DFT results

Q: What does r2SCAN give for monoclinic monocalcium aluminate (CaAl₂O₄) (space group P2₁, #4)?
A: The volume is 13 Å³ per atom.
Measurements on CaAl2O4 (P21/c) find a volume of 12.73 Å³/atom (diffraction).

Task: estimate the r2SCAN result for monoclinic FeAs₄ (space group P2₁/c, #14).
Answer: volume 18 Å³ per atom

Q: What does PBEsol give for monoclinic Pt₄CoFe (space group P2₁/m, #11)?
A: The volume is 14 Å³ per atom.

Task: estimate the HSE06 result for rhombohedral Ni₉TiZrY (space group R3m, #160) ((0001)-plane biaxial strain: -1%).
Answer: volume 13 Å³ per atom

Q: What does PBEsol give for hexagonal dizirconium silicide (Zr₂Si) (space group P6̄2m, #189)?
A: The volume is 19 Å³ per atom.
When Zr2Si (I4/mcm) is measured, the volume is 19.29 Å³/atom (diffraction).

Task: estimate the r2SCAN result for orthorhombic titanium dioxide (TiO₂) (space group Pnma, #62).
Answer: volume 16 Å³ per atom
Experiment gives TiO2 (P42/mnm) a volume of 10.41 Å³/atom (diffraction).

Q: What does r2SCAN give for orthorhombic RhSc₃O (space group Cmcm, #63)?
A: The volume is 16 Å³ per atom.

Q: What does r2SCAN give for triclinic GaFeLa₄ (space group P1̄, #2)?
A: The volume is 30 Å³ per atom.

Q: What does r2SCAN give for cubic In₂Ca₃Ge₃O₁₂ (space group Ia3̄d, #230)?
A: The volume is 13 Å³ per atom.

Q: What does r²SCAN+U+rVV10 give for monoclinic NpCu₃Rb₂F₁₂ (space group C2, #5)?
A: The volume is 15 Å³ per atom.

Q: What does r²SCAN+U give for V9Sb7O32 (space group P-1)?
A: The volume is 11 Å³ per atom.

Q: What does AM05 give for rhombohedral BiInS₂ (space group R3̄m, #166)?
A: The volume is 25 Å³ per atom.